Calculated properties

With r2SCAN meta-GGA, we obtain for a neutral missing platinum atom (v_Pt) (next to 4 Au and 8 Pt) in Pt3Au in Pmmm (supercell size: 32 atoms) a density of states within about 0.4 eV of the Fermi level of 1.183 states/eV per atom.
With r2SCAN meta-GGA, we obtain for CoNi9Sb2 in P4/mmm a states at Fermi level with spin-orbit coupling of 0.94 per eV per atom.
With r2SCAN meta-GGA, we obtain for Pt2As in P63/mmc a shear modulus of 54.7 GPa, a Young's modulus of 150 GPa, a Poisson ratio of 0.37, a density of 15.1 g/cm³, a hydrostatic bulk modulus of 186 GPa and a universal anisotropy index of 1.3.
Calculations on CaPd2Pt in R-3m with r2SCAN meta-GGA yield an electrons per atom (filled shells, Pd 4d) of 9.4, a band centre from the Fermi level (filled shells, Pd 4d) of -2.86 eV, an electrons per atom (filled shells, Pt 5d) of 9.2 and a band centre from the Fermi level (filled shells, Pt 5d) of -2.71 eV.
Calculations on TlMnScF6 in P312 with r2SCAN+U shifted to the HSE06 gap yield a refractive index at 589 nm (across c) of 1.56 and a refractive index at 589 nm (along c) of 1.55.
With r2SCAN+rVV10, we obtain for BaSn4Sb2 in R-3m a shear modulus of 8.8 GPa, a Young's modulus of 24.1 GPa, a Poisson ratio of 0.37 and a density of 6.30 g/cm³.
With r2SCAN+rVV10, we obtain for Ag3SiTe4 in I-42m a mean interband ε2 from 800 to 2500 nm of 7.0.
With r2SCAN+rVV10, we obtain for C14H8N4S2 in P21/c an energy above hull of 262 meV/atom, a cohesive energy of 5.32 eV/atom and a density of 1.67 g/cm³.
Calculations on a (0 0 1)-oriented surface of NdBi2 in Cmcm with r2SCAN+rVV10 yield a work function of 3.90 eV.
Calculations on CaAl2O4 in P21/m with r2SCAN meta-GGA yield a strongest infrared line of 482 cm-1, a strongest infrared line's intensity of 1532 km/mol, a total infrared intensity of 5233 km/mol and a highest polar longitudinal frequency of 843 cm-1.
Calculations on CsKMnBr4 in P21/m with r2SCAN+U+rVV10 (remark: elastically unstable) yield a density of 3.66 g/cm³.
Calculations on Ni2Pt in Cmcm with r2SCAN meta-GGA yield an interband ε2 (3 eV) of 10 and an interband ε2 (5 eV) of 5.2.
With r2SCAN meta-GGA, we obtain for an interstitial copper atom (Cu_i) in alpha-NiS a volume that one added Cu atom takes up of 9.6 Å³ and a change of the cell's net moment with one Cu atom added of 0.38 μB.
Calculations on dolomite-type MgSn(BO3)2 with a hybrid's calculation of manganese's light (HSE06 ΔSCF on r2SCAN+U's structure, scaled to measurement) yield an energy of Mn²⁺'s emission of 1.958 eV.
Calculations on W2RuB2 in Immm with r2SCAN meta-GGA yield a formation energy of -0.30 eV/atom.
Calculations on SbAsO4 in P21/m with r2SCAN+rVV10 yield a hole density of states mass of 2.6 m_e, an effective density of valence states at 300 K of 1e+20 per cm³ and a distance to the next valence band of 0.00 eV.